Task: estimate the HSE06 result for Re2LuBa4O12 (R-3m, No. 166).
Answer: computed band gap 0.2 eV

Q: What does HSE06 give for Sn2Ca5 (Cccm, No. 66)?
A: The computed band gap is 0.1 eV.

Task: estimate the HSE06 result for CrSc2F8 (C2/m, No. 12).
Answer: computed band gap 3.8 eV

Task: estimate the PBEsol result for MnOsSi2 (P21) (at 6 GPa).
Answer: computed band gap 0.0 eV

Task: estimate the r²SCAN result for IrNb2B2 (Immm, No. 71).
Answer: computed band gap 0.0 eV

Q: What does HSE06 give for In2GaCrO6 (R3)?
A: The computed band gap is 3.2 eV.

Task: estimate the HSE12 result for BiIrP (P21/c, No. 14).
Answer: computed band gap 0.6 eV

Q: What does r²SCAN give for the (10-10) surface of Hf2Mn3Ga (P63/mmc) (12.7 Å film)?
A: The computed band gap is 0.0 eV.

In the lab, TeO2 (P41212) shows a band gap of 3.58 eV (powder, 295 K, diffuse reflectance).
Q: What does HSE06 with spin-orbit coupling give for alpha-TeO2 (P41212, No. 92) (at the r²SCAN equilibrium geometry)?
A: The computed band gap is 4.1 eV.

Task: estimate the PBEsol result for Ag3K3Sb2 (R-3m, No. 166).
Answer: computed band gap 1.1 eV

Q: What does r²SCAN give for Ti3Pr2O9 (P-3c1, No. 165) (remark: 4f levels left out)?
A: The computed band gap is 2.6 eV.

Task: estimate the HSE06 result for VSi (Fm-3m, No. 225).
Answer: computed band gap 0.0 eV

Experiment gives ZnCd2Se3 (alloy, P63mc) a band gap of 1.99 eV (295 K, photoluminescence).
Q: What does r2SCAN+rVV10 give for ZnCd2Se3 (Cc, No. 9)?
A: The computed band gap is 1.2 eV.

Experiment gives InAs (wurtzite, P63mc) a band gap of 0.48 eV (nanostructure, 10 K, polarized photocurrent spectroscopy).
Task: estimate the LDA result for wurtzite InAs (P63mc) (-1% uniaxial strain along [11-20]).
Answer: computed band gap 0.0 eV

Task: estimate the HSE06 result for Bi2Ni4Zr2HfSb2 (I-42m, No. 121).
Answer: computed band gap 0.8 eV

In experiments on Lu4Ba3O9 (R3), the band gap is 5.64 eV (powder, diffuse reflectance).
Task: estimate the r²SCAN result for Lu4Ba3O9 (R32, No. 155).
Answer: computed band gap 3.6 eV

Task: estimate the WC result for the (110) face of AlCo2W (P4/mmm, No. 123) (7.6 Å thick).
Answer: computed band gap 0.0 eV

Q: What does GW (G0W0@r2SCAN) give for TiLi2N2 (P-3m1, No. 164)?
A: The computed band gap is 1.8 eV.

Q: What does r²SCAN give for KScC2N4 (Pbcn, No. 60)?
A: The computed band gap is 3.6 eV.

Q: What does r²SCAN give for the (100) face of In2PSb (C2, No. 5) (17.5 Å thick)?
A: The computed band gap is 0.9 eV.

Q: What does r²SCAN give for Ca4PS2Cl (I4/mmm, No. 139)?
A: The computed band gap is 1.8 eV.

As measured, MnSe (F-43m) has a band gap of 3.4 eV (film).
Task: estimate the HSE06 result for zinc-blende MnSe (F-43m, No. 216).
Answer: computed band gap 1.6 eV

Q: What does HSE06 give for CeCsF6 (P42/m, No. 84)?
A: The computed band gap is 2.6 eV.

Q: What does PBEsol give for Mn2LaSr2O7 (I4mm, No. 107) (spin-polarized, FM)?
A: The computed band gap is 0.0 eV.